Calculated properties

1. Sr2CuO3 (Immm, #71): PBEsol volume 14.3 Å³ per atom [measured: volume = 14.54 Å³/atom (diffraction)]
2. ZnBe4Se5 (R3m, #160): HSE06 calculated least direct gap 4.01 eV
3. YNiSb (F-43m): PBEsol (remark: without LO-TO splitting) highest zone-center phonon frequency 202 cm⁻¹
4. K2Ge3O7 (C2/c, #15): the Bethe-Salpeter equation (on r2SCAN's bands) binding energy of the lowest singlet exciton by the Bethe-Salpeter equation 0.571 eV
5. HgZrO3 (R-3c), temperature: 300: Boltzmann equation in PET-MAD, on a structure that the potential relaxed and DFT didn't share of the lattice thermal conductivity that is tunnelling between modes at 300 K by the Boltzmann equation in a learned potential 7 %, share of the heat-carrying phonons' scattering that is by four-phonon collisions at 300 K by the Boltzmann equation in a learned potential 11 %, free path beyond which half of the heat is carried at 300 K by the Boltzmann equation in a learned potential 9.1 nm
6. K3OI (Pm-3m, #221), P = 2 GPa: r2SCAN hole mass (harmonic mean over directions) 1.326 m_e
7. K2AgSb (Cmcm, #63): r2SCAN+rVV10 density 3.83 g/cm³, energy above competing phases -25 meV/atom, cohesive energy 2.43 eV/atom
8. CaY2Al2 (Cmmm, #65): r2SCAN volume 27.9 Å³ per atom